DFT results

tetragonal LiRbF2 (space group I-42d, tetragonal) | evGW0 | calculated band-gap energy 11.6 eV
orthorhombic LaTeI (space group Pmmn, orthorhombic) | r²SCAN | volume per atom 46 Å^3/atom
trigonal TiCuAg (space group P3m1, trigonal) | EAM (force field) | softest optical mode frequency at q = 0 (negative if unstable) 73.57 1/cm
hexagonal ReZr3Hf3Sb2 (space group P-62m, hexagonal) | r²SCAN | crystal density 10.56 g cm⁻³ | cohesive energy 5.96 eV atom⁻¹ | DOS at EF 0.824 per eV per atom
orthorhombic indium oxychloride (space group Pmmn, orthorhombic), gap: own, wavelength: 2000, thickness: 500 | r2SCAN+rVV10 with independent particles and r2SCAN+rVV10's gap, where absorption reaches 1 per μm (remark: by direct transitions alone, 0.55 eV above the indirect gap) | optical absorption edge taken at α = 1 μm⁻¹ 3.62 eV
tetragonal Pd2LiH2 (space group I4/mmm, tetragonal) | r²SCAN | crystal density 7.60 g cm⁻³ | cohesive energy 3.17 eV atom⁻¹ | DOS at EF 0.177 per eV per atom
cubic LiNaTe (space group F-43m, cubic) | r2SCAN+rVV10 | volume per atom 28 Å^3/atom [experiment: LiNaTe (Pnma): volume 25.07 Å³/atom (diffraction)]
orthorhombic CoCs2I4 (space group Pnma, orthorhombic) | r²SCAN | largest atomic magnetic moment 2.45 μB | μ_0M_s 0.00 T | E(lowest non-FM order) − E(FM) -4 meV per magnetic atom
Cu3Au-type SnPt3, -1% biaxial strain in the (001) plane | r²SCAN | electronic DOS in a window of about ±0.2 eV centered on the Fermi energy 0.268 states/eV per atom | avg. Fermi velocity vF 3.397 10⁵ m/s | intraband plasma frequency ωp (isotropic average) 2.373 eV | bare in-plane plasma frequency ωp,ab 2.472 eV | ħω_p,c 2.164 eV | bulk resistivity × MFP, directional mean 31.84 10⁻¹⁶ Ω m²
monoclinic Al3Cr4Sc2C3 (space group C2/m, monoclinic), no spin | r²SCAN | crystal density 4.62 g cm⁻³ | cohesive energy 4.99 eV atom⁻¹ | DOS at EF 0.838 per eV per atom
K2MoCl4 (space group I4/mmm) | HSE06 | calculated band-gap energy 3.4 eV
orthorhombic Hf2FeO5 (space group Cmcm, orthorhombic) | PBE | largest atomic magnetic moment 3.27 μB | μ_0M_s 0.00 T | E(lowest non-FM order) − E(FM) -25 meV per magnetic atom